- CeTiGe2 in P4/mmm: r2SCAN largest atomic moment 1.01 μB, magnetisation 0.00 T, size of the spin polarisation at Fermi level 0.00 %, lead of parallel spins over the best other order -6 meV per magnetic atom
- CoGeTeO6 in P-421m: r2SCAN+U largest atomic moment 2.56 μB, magnetisation 0.00 T, lead of parallel spins over the best other order -10.2 meV per magnetic atom
- ZnCu2O3 in F222: r2SCAN+U largest atomic moment 0.65 μB, magnetisation 0.00 T, lead of parallel spins over the best other order -14 meV per magnetic atom
- Heusler Co2HfSn in Fm-3m: r2SCAN largest atomic moment 1.23 μB, magnetisation 0.39 T, size of the spin polarisation at Fermi level 100 %, lead of parallel spins over the best other order 126 meV per magnetic atom; vs measured: net moment = 0.502 μB/atom (or 2.15 when corrected for impurity phases, extrapolated to 0 K, by SQUID magnetometry, on an arc-melted, annealed sample)
- V8Hf3CuO24 in P-1: HSE06 (remark: the magnetic order is undecided) largest atomic moment 0.75 μB, magnetisation 0.12 T, lead of parallel spins over the best other order -9 meV per magnetic atom
- Ni23Co8Li in P4/mmm: r2SCAN largest atomic moment 2.08 μB, magnetisation 1.11 T, size of the spin polarisation at Fermi level 77 %, lead of parallel spins over the best other order 67 meV per magnetic atom
- Eu2TiO4 in I4/mmm: r2SCAN largest atomic moment 6.57 μB, magnetisation 1.74 T, size of the spin polarisation at Fermi level 86 %, lead of parallel spins over the best other order 6 meV per magnetic atom
- GaCo3Ge2 in P6/mmm: r2SCAN largest atomic moment 0.92 μB, magnetisation 0.00 T, size of the spin polarisation at Fermi level 0.00 %, lead of parallel spins over the best other order -18 meV per magnetic atom
- Mn5SiC in Cmcm: r2SCAN largest atomic moment 3.68 μB, magnetisation 0.80 T, size of the spin polarisation at Fermi level 24 %, lead of parallel spins over the best other order -121 meV per magnetic atom; vs measured: Mn5SiC (Cmc21): ordered moment = 2.42 μB (for Mn, the largest of six sites, at 4 K, by neutron diffraction, on a powder), net moment = 0.3 μB/atom (at 3 K, by magnetisation measurements, on a powder)
- Co4YB in P6/mmm: r2SCAN (remark: the magnetic order is undecided) largest atomic moment 1.92 μB, magnetisation 0.71 T, size of the spin polarisation at Fermi level 24 %; vs measured: ordered moment = 1.6 μB (powder, for Co, neutron diffraction), saturation moment per atom = 0.45 μB (4.2 K, magnetization isotherms up to 9 T)
- chromium orthoniobate (CrNbO4) in I4_1md: HSE06 (remark: the magnetic order is undecided) largest atomic moment 2.44 μB, magnetisation 0.00 T, lead of parallel spins over the best other order -1 meV per magnetic atom
- CoBaTeO6 in P312: r2SCAN (remark: the magnetic order is undecided) largest atomic moment 0.79 μB, magnetisation 0.09 T, lead of parallel spins over the best other order 0.0 meV per magnetic atom
- MoNaSi2O6 in P-1: r2SCAN largest atomic moment 0.57 μB, magnetisation 0.11 T
- Mn4SrBa7O12 in Pm: r2SCAN+U largest atomic moment 3.85 μB, magnetisation 0.00 T, lead of parallel spins over the best other order -36.4 meV per magnetic atom
- CuCo2Te in P-3m1: r2SCAN (remark: the magnetic order is undecided) largest atomic moment 2.08 μB, magnetisation 0.67 T, size of the spin polarisation at Fermi level 50 %, lead of parallel spins over the best other order 0.0 meV per magnetic atom
- Co3FeSc2 in R-3m: r2SCAN largest atomic moment 2.60 μB, magnetisation 0.70 T, size of the spin polarisation at Fermi level 51 %, lead of parallel spins over the best other order 105 meV per magnetic atom